monoclinic KSb5S8 (Pc, No. 7) was studied in LDA, where its formation energy from the elements equals -0.44 eV/atom.

Within r²SCAN, tetragonal La2CuZnAl6 (P4mm, No. 99) is found to have a formation energy from the elements of -0.50 eV/atom.

Ti2MoSiGe5 (C2) was studied in rev-vdW-DF2 (remark: doubtful: it includes the strain energy of another functional's geometry), where its formation energy from the elements equals -0.28 eV/atom.

trigonal VMoSi4C6 (P3m1, No. 156) was studied in r²SCAN, where its formation energy from the elements equals -0.04 eV/atom.

Within r²SCAN+rVV10, monoclinic Ba2GeP2 (P2_1/c, No. 14) is found to have a formation energy from the elements of -1.07 eV/atom.

Within r²SCAN, ZrMn4B2 (Cmmm) is found to have a formation energy from the elements of -0.35 eV/atom.

Within PET-OMat-S (machine-learned potential), trigonal Zr3Al3Si2C4 (P-3m1, No. 164) is found to have a formation energy from the elements of -0.26 eV/atom.

Within r²SCAN, tetragonal La2Au4Ge3Bi (P-4m2, No. 115) is found to have a formation energy from the elements of -0.59 eV/atom.

Within r²SCAN+rVV10, hexagonal RbSnBi (P6_3mc, No. 186) is found to have a formation energy from the elements of -0.35 eV/atom.

triclinic Ra3Sr3S2O4 (P-1, No. 2) was studied in SCAN+rVV10, where its formation energy from the elements equals -2.57 eV/atom.

Within r²SCAN, SrZn(SeO4)2 (R-3) is found to have a formation energy from the elements of -1.40 eV/atom.

Measurements on CH4ON2 (P-421m) find a formation enthalpy of -333.4 kJ/mol (298.15 K, oxygen-bomb combustion calorimetry). Within r²SCAN+rVV10, urea phase I (CH4ON2) is found to have a formation energy from the elements of -0.57 eV/atom.